DFT results

Within GW (G0W0@r2SCAN), KBaP [F-43m, no. 216] (start: r²SCAN) is found to have a calculated bandgap energy of 2.0 eV.
KNa2BN2 [I4/mmm, no. 139] was studied in rev-vdW-DF2, where its calculated bandgap energy equals 1.9 eV.
RbAuI4 [P21/c, no. 14] was studied in optB86b-vdW, where its calculated bandgap energy equals 0.9 eV.
Within r2SCAN+U+rVV10, Co2WCl7 [P2/c, no. 13] is found to have a calculated bandgap energy of 2.6 eV.
Within HSE06@PBE, a sheet of La2GeBr2 (in-plane strain: +2.4%, biaxial) is found to have a calculated bandgap energy of 1.0 eV.
Within r2SCAN, Ti2CuAl [P4/mmm, no. 123] (biaxial ε∥ = -1%, (001) plane) is found to have a calculated bandgap energy of 0.0 eV.
Experiment gives ZrNiSn (F-43m) a band gap of 0.45 eV (half-Heusler, single crystal, optical reflectivity with Kramers-Kronig analysis). Within GW (G0W0@PBE), zirconium nickel tin half-Heusler (remark: doubtful: the step to a band edge, which was taken from another method's bands, may not hold here) is found to have a calculated bandgap energy of 1.0 eV.
As measured, AlAs (cubic, F-43m) at ambient pressure has a band gap of 2.16 eV (indirect). aluminum arsenide (pressurized to 2 GPa) was studied in r2SCAN, where its calculated bandgap energy equals 1.8 eV.